Calculated properties

When CdGa2SiAs4 in I-42m is calculated with HSE06, the calculated electronic band gap is 1.26 eV.

When Mg3O2(OH)2 in P-3m1 is calculated with a hybrid's calculation of manganese's light (HSE06 ΔSCF on r2SCAN+U's structure, scaled to measurement), the Mn²⁺ emission energy is 1.707 eV.

We ran r2SCAN+U+rVV10 on Br8Na6V in Fm-3m, no. 225 and found that its distance to the convex hull is 8 meV atom⁻¹ and its ρ_calc is 3.44 g cm⁻³.

We ran r2SCAN on O8RaTc2 in C2/m, no. 12 and found that its energy separation between the two highest valence bands is 0.01 eV.

When Al3Ba2InZn4 in P-4m2, no. 115 is calculated with r2SCAN, the width of the photon-energy range with hyperbolic dispersion is 0.00 eV and the average interband contribution to Im(ε) in the 800–2500 nm range is 21.

We ran r2SCAN+U on FeIrMg2O6 in R3, no. 146 (remark: may be too low, without LO-TO splitting) and found that its upper limit of the phonon spectrum is 708 cm⁻¹.

We ran B3LYP on InO3Sc in R3m, no. 160 and found that its calculated Eg^dir is 4.124 eV.

When B6Ni12Sr in R-3m, no. 166 is calculated with r2SCAN, the ħω_p is 3.18 eV, the √⟨v_F²⟩ is 2.90 ×10⁵ m/s, the figure of merit ρ0λ is 14.5 ×10⁻¹⁶ Ω m², the minimum unscreened plasma frequency is 3.18 eV, the highest plasma frequency ωp in any direction is 3.20 eV and the electrical resistivity times electron mean free path (ρ·λ) for transport along the best axis is 14.3 ×10⁻¹⁶ Ω m².

We ran HSE06 on the Zn(Ga)-W(In) associate in GaInO4Zn in P2/m, no. 10 (ordered alloy structure) and found that its binding energy (positive means attraction) for Fermi energy at the conduction band edge is 0.32 eV and its binding energy (positive means attraction) for neutral pair from neutral constituents is 2.69 eV.

When Sc3Zr5 in Pmm2, no. 25 is calculated with r2SCAN, the shear elastic modulus is 41.9 GPa, the Young's modulus is 107 GPa, the Poisson's ratio (μ) is 0.27, the ρ_calc is 5.14 g cm⁻³, the B is 78.2 GPa and the elastic anisotropy (universal index) is 0.06.

When CaInSb in Cmcm, no. 63 is calculated with r2SCAN+rVV10, the ρ_calc is 4.99 g cm⁻³, the decomposition energy (negative if stable) is -11 meV atom⁻¹, the E_coh per atom is 3.33 eV per atom and the DOS(EF) is 0.06 per eV per atom.

When Ba2NiO6Th in Fm-3m, no. 225 is calculated with r2SCAN, the shear elastic modulus is 73 GPa and the Young's modulus is 187 GPa.

We ran HSE12 on F4PbSr in R-3m, no. 166 and found that its calculated electronic band gap is 6.31 eV.

When Ba3FeO4 in R-3c is calculated with r2SCAN+U, the Pugh's ductility index (B/G) is 2.20, the longitudinal wave velocity is 4.58 km s⁻¹, the transverse elastic wave velocity vt is 2.43 km s⁻¹, the Debye sound velocity vD is 2.72 km s⁻¹, the Debye temp. is 304 K and the κph,min is 0.74 W/(m·K).

When AsLi2PS2Se2 in Pm, no. 6 (2:2 superlattice) is calculated with PBEsol, the ρ_calc is 3.714 g cm⁻³, the average nearest-neighbor distance ⟨dNN⟩ is 2.343 Å, the a-axis length is 3.775 Å, the unit cell dimension b is 3.663 Å, the cell parameter along the c axis is 22.15 Å and the conventional-cell β is 93.40 deg.

When the rhombohedral Y2C(0001)/rhombohedral MgAl2Se4(0001) interface is calculated with r2SCAN+rVV10 (remark: this method failed a lab check: work of separation), the interface separation energy is 1.33 J/m².

When Cl6S8W in P-1, no. 2 is calculated with r2SCAN+rVV10, the single-crystal elastic constant C44 is 8.7 GPa, the single-crystal elastic constant C55 is 7.4 GPa, the single-crystal elastic constant C66 is 9.5 GPa, the single-crystal elastic constant C14 is -0.8 GPa, the single-crystal elastic constant C15 is 0.0 GPa and the single-crystal elastic constant C16 is 1.0 GPa.

We ran r2SCAN on BSc2SnY in P4/mmm, no. 123 and found that its Vzz(Sn) is 6.18 ×10²¹ V/m², its quadrupole asymmetry parameter for tin is 0.00, its Vzz(B) is 0.17 ×10²¹ V/m², its quadrupole asymmetry parameter for boron is 0.00, its unsigned quadrupole coupling constant (QCC) of B is 0.169 MHz and its highest-frequency B NQR line is 0.085 MHz.

We ran r2SCAN + spin-orbit coupling on Nb2PdS4Se2 in C2/m, no. 12 (remark: The undoped crystal's own electrons and holes change the coefficient by 10 μV/K or more up to 10²¹ per cm³ at 300 K, up to 10²¹ at 600 K and up to 10²¹ at 900 K, and the second set's often at heavier doping and lower temperature too. Those values, of which some even have their sign reversed, hang on the overlap, and on giving electrons and holes the same relaxation time. r2SCAN can close a real gap) and found that its intrinsic conductivity per unit relaxation time (σ/τ) along the best-conducting principal axis at T = 300 K is 220 ×10¹⁸ per Ω m s, its intrinsic conductivity per unit relaxation time (σ/τ) along the best-conducting principal axis at T = 600 K is 220 ×10¹⁸ per Ω m s, its intrinsic conductivity per unit relaxation time (σ/τ) along the best-conducting principal axis at T = 900 K is 210 ×10¹⁸ per Ω m s, its second-largest eigenvalue of the σ/τ tensor at zero doping and 300 K is 31 ×10¹⁸ per Ω m s, its second-largest eigenvalue of the σ/τ tensor at zero doping and 600 K is 30 ×10¹⁸ per Ω m s and its second-largest eigenvalue of the σ/τ tensor at zero doping and 900 K is 29 ×10¹⁸ per Ω m s.

We ran r2SCAN+rVV10 on the 151Eu Mössbauer effect in Cl6Eu2K in P-31m, no. 162 and found that its chemical isomer shift of europium with respect to EuF3 is -5.9 mm/s.

When HfPt3S8 in P-3m1 (-1.5% biaxial strain in the (0001) plane) is calculated with MACE-MPA-0+D3(BJ) (machine-learned potential), the ΔE vs. the undeformed cell is 5.523 meV atom⁻¹ and the avg. in-plane stress (+ = tension) is -3.104 GPa.

When the point defect V(O) in CaOSZn in P63mc, no. 186 is calculated with r2SCAN with HSE06 band edges (remark: further charges may be stable), the zero-phonon line (ZPL) for electron capture at q = +1 is 2.26 eV, the E_rel (e⁻ capture at q = +1) is 0.84 eV, the mean energy of the phonons coupled to electron capture by a center of charge +1 is 28 meV, the lower limit on the Huang–Rhys factor for electron capture by a center of charge +1 is 30.2, the classical energy barrier to non-radiative electron capture by the defect in charge state +1 is 0.60 eV and the emission maximum assuming radiative electron capture by a center of charge +1 is 1.42 eV.

We ran r2SCAN on Ag2Ba2In3 in C2/m, no. 12 and found that its average volume of barium atoms by Bader partitioning is 30.7 Å³, its average volume of silver atoms by Bader partitioning is 26.6 Å³ and its average volume of indium atoms by Bader partitioning is 30.9 Å³.

When AuInLi2 in F-43m, no. 216 is calculated with r2SCAN + spin-orbit coupling (remark: The undoped crystal's own electrons and holes change the coefficient by 10 μV/K or more up to 10²⁰ per cm³ at 300 K, up to 10²¹ at 600 K and up to 10²¹ at 900 K, and the second set's often at heavier doping and lower temperature too. Those values, of which some even have their sign reversed, hang on the overlap, and on giving electrons and holes the same relaxation time. r2SCAN can close a real gap. HSE06 gives these bands no gap), the equilibrium electron-hole pair density of the undoped crystal at 300 K is 1.1e+22 per cm³, the equilibrium electron-hole pair density of the undoped crystal at 600 K is 1.1e+22 per cm³ and the equilibrium electron-hole pair density of the undoped crystal at 900 K is 1.1e+22 per cm³.

When a (010)-oriented AuSbSe3Sr surface in P21/m, no. 11 (8.0-Å-thick slab) is calculated with PBEsol, the surface energy σ is 0.24 J/m².

We ran r2SCAN + spin-orbit coupling on Cl3I4Ta3Te in P3m1, no. 156 and found that its spin-orbit-induced spin splitting in the valence band is 45 meV, its SOC-induced conduction-band spin splitting is 5 meV and its spin-splitting coefficient α for conduction electrons is 0.13 eV Å.

When LaNiO4 in P-1, no. 2 is calculated with HSE06, the frequency of the highest optical mode at Γ calculated with the HSE06 hybrid functional, neglecting LO–TO splitting is 966 cm⁻¹, the dS/dΩ of the strongest Raman line with ω > 50 cm⁻¹ (HSE06) is 1727.7 10⁻⁹ per cm and steradian, the total Raman scattering efficiency above 50 cm⁻¹ (HSE06, LO modes excluded) is 3846.3 10⁻⁹ per cm and steradian, the area of the dominant Raman line normalised to that of the whole spectrum, from the HSE06 hybrid functional is 45 % and the frequency of the highest-intensity Raman-active mode at the HSE06 level is 966 cm⁻¹.

We ran HSE06 on a (110)-oriented HfS3SeSn surface in Imm2, no. 44 (10.4-Å-thick slab) and found that its calculated Eg^dir is 1.721 eV.

We ran r2SCAN on B2TaW in Amm2, no. 38 and found that its single-crystal elastic constant C44 is 253 GPa, its single-crystal elastic constant C55 is 203 GPa and its single-crystal elastic constant C66 is 268 GPa.

When MnO5Sr2Y in Pnma, no. 62 is calculated with r2SCAN+U, the calculated smallest direct gap is 2.25 eV.

When S vacancy in Bi2In4S9 in P-3c1 (site 12g at 0.03 0.38 0.92) is calculated with r2SCAN with HSE06 band edges, the zero-phonon energy for hole capture at a centre of charge -2 is 1.19 eV, the E_rel (h⁺ capture at q = -2) is 0.53 eV, the average phonon energy for hole capture in charge state -2 is 22 meV, the classical activation energy for non-radiative capture of a hole by the defect with charge -2 is 0.20 eV, the Eem (radiative h⁺ capture, initial charge -2) is 0.66 eV and the 300 K emission peak width (FWHM) for capture of a VBM hole by the -2 charge state is 0.40 eV.

We ran r2SCAN on a (10-2)-oriented Si4TcV surface in P21/m, no. 11 and found that its vacuum work function is 4.52 eV.